Reported measurements

formula & method & unit cell volume [Å³] \\
\hline
LiFePO4 (Pnma, Z = 4, 293 K, diffraction) & experiment & 291.3 \\
C5H8O3N4 (P32, 60 atoms per cell, 150 K, diffraction) & experiment & 557.5 \\
NdSn4Rh2 (Pnma, 28 atoms per cell, diffraction) & experiment & 603.8 \\
NbRh3 (Pm-3m, 4 atoms per cell, diffraction) & experiment & 57.38 \\
C12H28BrN (I-4, Z = 2, 150 K, diffraction) & experiment & 722.9 \\
CrBe2 (MgZn2 type, P63/mmc, 12 atoms per cell) & experiment & 107.7 \\
SmH2ClO2 (Pnma, Z = 4, 296 K, diffraction) & experiment & 298.1 \\
MoSi2 (tetragonal, I4/mmm, 6 atoms per cell) & experiment & 80.69 \\
H8AuC2S2BrN4 (C2/c, Z = 4, diffraction) & experiment & 931.3 \\
ScNi4In (MgCu4Sn type, F-43m, 24 atoms per cell) & experiment & 324.5 \\
Cs2H16Pb3C4I8N4 (Cmce, 148 atoms per cell, 293 K, diffraction) & experiment & 3040 \\
Re2P5 (P-1, 28 atoms per cell, diffraction) & experiment & 434.8 \\
CeNi5 (CaCu5 type, P6/mmm, Z = 1) & experiment & 82.65 \\
FeH8SO8 (P21/c, Z = 4, diffraction) & experiment & 650.9 \\
Pd2In3 (D5_13, P-3m1, 5 atoms per cell) & experiment & 98.18 \\
Ag3SbS3 (R3c, hexagonal axes, 42 atoms per cell) & experiment & 933 \\
Sb (A7, R-3m, hexagonal axes, 6 atoms per cell, 299 K) & experiment & 181.1 \\
HfCu2In (Fm-3m, 16 atoms per cell, single crystal, single-crystal X-ray diffraction) & experiment & 256.2 \\
Cs2TeS2 (Cmc21, Z = 4) & experiment & 726.5 \\
KLi3GeO4 (P-1, 36 atoms per cell, diffraction) & experiment & 416.1 \\
LaSF (P4/nmm, 6 atoms per cell, diffraction) & experiment & 114.5 \\
Mg3Pt (P63/mmc, Z = 2, diffraction) & experiment & 151 \\
Mg2GeB2Rh5 (P4/mbm, 20 atoms per cell, diffraction) & experiment & 252.3 \\
LiPd2Pb (Fm-3m, 16 atoms per cell, diffraction) & experiment & 260.2 \\
AlN (wurtzite, P63mc, Z = 2) & experiment & 41.78 \\
ZnSe (zincblende (B3), F-43m, 8 atoms per cell) & experiment & 181.9 \\
WTe2 (Pmn21, Z = 4, single crystal, 113 K, single-crystal X-ray diffraction) & experiment & 304.6 \\
NbZn3 (cubic, ordered Cu3Au-type arrangement, Pm-3m, Z = 1, X-ray powder diffraction) & experiment & 60.88 \\
Tl2PtCl6 (K2PtCl6 type, Fm-3m, 36 atoms per cell) & experiment & 934 \\
Y(FeB)2 (I4/mmm, 10 atoms per cell) & experiment & 120.1 \\
Co2FeGa (Fm-3m, Z = 4, polycrystal, 295 K, powder X-ray diffraction) & experiment & 189.2 \\
Sr2ZnGe2S6O (P-421m, Z = 2, 293 K, diffraction) & experiment & 550.1 \\